DFT-r2SCAN predicts that Fr3OsO4 in I4/mmm has a spontaneous magnetization of 0.059 T.
DFT-r2SCAN gives SrIr2 in Fd-3m a spontaneous magnetization of 0.099 T and a Fermi-level spin polarization of 4 %.
DFT-r2SCAN predicts that Fe2TiGa in Fm-3m has a spontaneous magnetization of 0.81 T and a Fermi-level spin polarization of -67 %.
DFT-r2SCAN predicts that AmOBr in P4/nmm has a spontaneous magnetization of 1.06 T and a Fermi-level spin polarization of 100 %.
DFT-r2SCAN predicts that Y12Ru6In in Im-3 has a spontaneous magnetization of 0.045 T and a Fermi-level spin polarization of -17 %.
r2SCAN+U predicts that Cs2TlWF6 in Fm-3m has a spontaneous magnetization of 0.17 T.
r2SCAN+U predicts that ZrV3O9 in Cc has a spontaneous magnetization of 0.053 T.
r2SCAN+U gives Ca2MnScO6 in P2_1/c a spontaneous magnetization of 0.20 T and a Fermi-level spin polarization of 100 %.
DFT-r2SCAN gives Fe8Si2B3 in Pmmn a spontaneous magnetization of 1.54 T and a Fermi-level spin polarization of -39 %.
DFT-r2SCAN gives Mn2Pt8P in P4/mmm a spontaneous magnetization of 0.68 T and a Fermi-level spin polarization of 4 %.
Experimentally, NiTiO3 (R-3) has a saturation moment per atom of 0.446 μB (in a saturating field, 1.5 K, pulsed-field magnetisation). r2SCAN+U predicts that NiTiO3 in P1 has a spontaneous magnetization of 0.077 T.
DFT-r2SCAN gives Ti2CoPt in P2/m a spontaneous magnetization of 0.053 T and a Fermi-level spin polarization of -24 %.
DFT-r2SCAN predicts that Cs3Na2LaF9 in P-3m1 has a spontaneous magnetization of 0.040 T and a Fermi-level spin polarization of -94 %.
DFT-r2SCAN gives V12As7 in P-6 a spontaneous magnetization of 0.023 T and a Fermi-level spin polarization of 32 %.
r2SCAN+U gives GaCrF6 in R-3 a spontaneous magnetization of 0.38 T.
r2SCAN+rVV10 gives Bi2CuTiS5 in Cmc2_1 a spontaneous magnetization of 0.027 T and a Fermi-level spin polarization of 44 %.